Experimental results

As measured, Te (P3121, 3 atoms per cell, diffraction) is found to have a volume of the unit cell of 102 Å³. ZrSiO4 (I41/amd, Z = 4, single crystal) was studied experimentally, and its volume of the unit cell equals 261 Å³. As measured, MgNi3C (Pm-3m, 5 atoms per cell, 295 K, time-of-flight neutron powder diffraction) is found to have a volume of the unit cell of 55.35 Å³. As measured, Y2Co17 (Th2Ni17 type, P63/mmc, 38 atoms per cell) is found to have a volume of the unit cell of 489.5 Å³. PbS (rock salt, Fm-3m, Z = 4, 300 K) was studied experimentally, and its volume of the unit cell equals 209.1 Å³. Na2Te2As (P212121, Z = 8, diffraction) was studied experimentally, and its volume of the unit cell equals 1197 Å³. LaInAg2 (Fm-3m, 16 atoms per cell, diffraction) was studied experimentally, and its volume of the unit cell equals 366.4 Å³. Fe(BW)2 (P4/mbm, 10 atoms per cell) was studied experimentally, and its volume of the unit cell equals 102.4 Å³. LaCoAsO (P4/nmm, Z = 2) was studied experimentally, and its volume of the unit cell equals 139.2 Å³. As measured, VRu (P4/mmm, 2 atoms per cell, polycrystal, X-ray diffraction) is found to have a volume of the unit cell of 27.09 Å³. GeV4S8 (F-43m, Z = 4, 300 K, diffraction) was studied experimentally, and its volume of the unit cell equals 900 Å³. C8H10ClN2O2 (C2, 92 atoms per cell, 180 K, diffraction) was studied experimentally, and its volume of the unit cell equals 916.2 Å³. As measured, Nb3Au (A15, Pm-3n, Z = 2) is found to have a volume of the unit cell of 141 Å³. As measured, YCuAs2 (P4/nmm, Z = 2, 293 K, diffraction) is found to have a volume of the unit cell of 149.4 Å³. As measured, BaTe (NaCl (B1) type, Fm-3m, 8 atoms per cell) is found to have a volume of the unit cell of 342.9 Å³. EuC6 (P63/mmc, 14 atoms per cell, first-stage graphite intercalation compound, X-ray diffraction) was studied experimentally, and its volume of the unit cell equals 157.1 Å³. As measured, Bi4S3 (R-3m, hexagonal axes, Z = 3, diffraction) is found to have a volume of the unit cell of 584.5 Å³. SiO2 (P212121, 24 atoms per cell, diffraction) was studied experimentally, and its volume of the unit cell equals 373.7 Å³. As measured, KAlSiO4 (kalsilite, P63, 14 atoms per cell) is found to have a volume of the unit cell of 196 Å³. NbN (hexagonal epsilon, P63/mmc, Z = 4, powder, 300 K, synchrotron angle-dispersive XRD refinement) was studied experimentally, and its volume of the unit cell equals 85.35 Å³. La2Co7 (α, Ce2Ni7 type, P63/mmc, 36 atoms per cell) was studied experimentally, and its volume of the unit cell equals 552.3 Å³. Ag3B5O9 (P212121, Z = 4, 293 K, diffraction) was studied experimentally, and its volume of the unit cell equals 702.5 Å³. GdSi2 (α-ThSi2 type, I41/amd, 12 atoms per cell) was studied experimentally, and its volume of the unit cell equals 228.8 Å³. C5H6ON4S (C2/c, Z = 8, diffraction) was studied experimentally, and its volume of the unit cell equals 1434 Å³.